Task: estimate the DFT-r2SCAN result for the (20-1) surface plane of Sr₂Mg(BO₃)₂ [C2/m] (outermost layer O (out of BO), subsurface B (out of BO) and Sr).
Answer: outer atoms move out from slab middle (O) -0.52 Å

Q: What does HSE12s give for MnGe [Pm-3m]?
A: The density of states within about 0.2 eV of the Fermi level is 0.365 states/eV per atom, the spin polarisation near the Fermi level is -27.04 % and the largest spin moment on one atom is 4.352 μB.
In the lab, MnGe (B20 cubic, P213) shows an ordered moment of 1.83 μB (for Mn, 10 K, neutron powder diffraction).

Q: What does r²SCAN+U give for BiNiSc₂O₆ [R3]?
A: The shear modulus is 65.2 GPa, the Young's modulus is 172 GPa, the Poisson ratio is 0.32, the density is 6.18 g/cm³, the hydrostatic bulk modulus is 157 GPa and the universal anisotropy index is 0.11.

Task: estimate the DFT-r2SCAN result for Ga5AlP6 [P31m].
Answer: lowest optical phonon at the zone centre (negative if imaginary) 84.90 cm⁻¹, mean lattice thermal conductivity at 300 K 67.72 W/(m K), lattice thermal conductivity across the c axis at 300 K 68.74 W/(m K), lattice thermal conductivity along the c axis at 300 K 65.69 W/(m K) and mean lattice thermal conductivity at 300 K with a single isotope of each element 69.89 W/(m K)

Task: estimate the r²SCAN shifted to the HSE06 gap result for K₂TaSbO₆ [Fm-3m].
Answer: refractive index at long wavelengths 1.97, electronic permittivity 3.88, refractive index at 589 nm 2.01, Abbe number 35, onset of direct absorption at 1 per μm 5.59 eV and calculated onset above band gap 1.15 eV

Task: estimate the r²SCAN+D3(BJ) result for Ti2Pt2S6TeSe [Cm] (remark: without LO-TO splitting).
Answer: highest zone-center phonon 433 cm-1

Q: What does DFT-PBEsol give for layered LiMoO₂ [R-3m]?
A: The volume is 8.8 Å³/atom.

Task: estimate the DD-RSH-CAM result for the V_O defect in NaBS₂O₈ [P2/c] (4g site at (0.33, 0.34, 0.81)) (remark: further charges may be stable).
Answer: transition level above valence band (+2/0) 4.47 eV and transition level below conduction band (+2/0) 7.30 eV

Q: What does r²SCAN+U shifted to the HSE06 gap give for Mg4Mo2O9 [C2/c]?
A: The refractive index at long wavelengths is 2.14, the electronic permittivity is 4.57, the refractive index at 589 nm is 2.28, the birefringence at long wavelengths is 0.079, the birefringence at 589 nm is 0.322 and the onset of direct absorption at 1 per μm is 1.91 eV.

Q: What does DFT-r2SCAN give for MgTi₄N₅ [I4/m]?
A: The least plasma energy over polarisations is 4.29 eV, the ratio of the second-greatest to the greatest of the three principal plasma energies is 0.67, the share of sunlight that a flat surface absorbs is 41 %, the transmittance of daylight through a film 10 nm thick is 75 %, the plasmonic quality −ε1/ε2 at 633 nm is 1.19 and the reflectance at 633 nm is 61 %.

Q: What does r²SCAN with spin-orbit coupling give for Na₃Cu₃SeS₂ [Cmcm]?
A: The spin splitting at the valence edge in r2SCAN is 0.000 meV, the linear coefficient of the valence edge's spin splitting in r2SCAN is 0.00 eV Å, the share of Rashba's pattern in the valence edge's spins in r2SCAN is 0.00 %, the spin splitting at the conduction edge in r2SCAN is 0.000 meV and the linear coefficient of the conduction edge's spin splitting in r2SCAN is 0.00 eV Å.

Task: estimate the DFT-r2SCAN result for Y₂AgSi₂ [P4/mbm].
Answer: absorption of a small sphere in water (400 to 700 nm) 13 μm²/μm³ and absorption of a small sphere in water (700 to 1350 nm) 8.2 μm²/μm³

Task: estimate the DFT-r2SCAN result for armstrongite (CaZrSi₆O₁₅·2H₂O).
Answer: calculated band gap 5.59 eV

Q: What does DFT-r2SCAN give for V₈Cr₂Mn [C2/m]?
A: The volume is 12.7 Å³/atom.

Q: What does DFT-r2SCAN give for RuPdAs [F-43m]?
A: The plasma frequency is 5.79 eV, the rms Fermi velocity is 6.90 ×10⁵ m/s and the resistivity times mean free path is 10.3 ×10⁻¹⁶ Ω m².

Task: estimate the DFT-PBEsol result for Pb₃Sn₃SeS₅ [Cm] ((100) biaxial strain, ε = -1.5%).
Answer: volume 25.2 Å³/atom